Compound; Symmetry; Case; Functional; Remark; Result; expt.
Sn2VSe5S; Cm; -; r²SCAN+D3(BJ); -; "crystal density 5.475 g/cm3; mean nearest-neighbour (NN) spacing 2.568 Å; lattice constant a 13.77 Å; cell parameter along the b axis 3.678 Å; c-axis lattice parameter 8.832 Å; cell angle beta (conventional cell) 104.1 deg"; -
KGa₃; No. 119; calculated at 600 K; DFT-r2SCAN; -; "median mean free path of heat-carrying phonons 11 nm; median group velocity of heat-carrying phonons 2.3 km s⁻¹; median phonon scattering time for heat-carrying modes 4.4 ps"; -
GaAl₃N₄; No. 6; vacancy on the N sublattice, 1a position with (x, y, z) = (0.88, 0, 0.34); r²SCAN with HSE06 band edges; further charges may be stable; "number of unpaired spins in charge state +3 0.00; number of unpaired spins in charge state +2 1; number of unpaired spins in charge state +1 0.00; number of unpaired spins in charge state 0 1; number of unpaired spins in charge state -1 0.00"; -
Nb₃Au; No. 223; -; PET-OMat-S (machine-learned potential); -; volume per atom 18.0 Å³/atom; volume 17.66 Å³/atom (diffraction)
TlSbTeO₆; No. 149; -; MS2; -; calculated smallest direct gap 2.562 eV; -
Ca8Y2Ni16GeSi3; P21/c; (100) surface; RPBE; -; RPBE E_ads(N₂, molecular) -0.81 eV; -
Rh₈Pt₃; No. 12; -; DFT-r2SCAN; -; "absorptive part of the interband relative permittivity at 3 eV 15; absorptive part of the interband relative permittivity at 5 eV 3.9"; -
Ti₂CrAg; No. 123; -; DFT-r2SCAN; -; "Curie point Tc 1030 K; mean-field estimate of the ordering temperature 1510 K; paramagnetic Curie temperature θp 1510 K; spin wave (SW) bandwidth WSW 502 meV"; -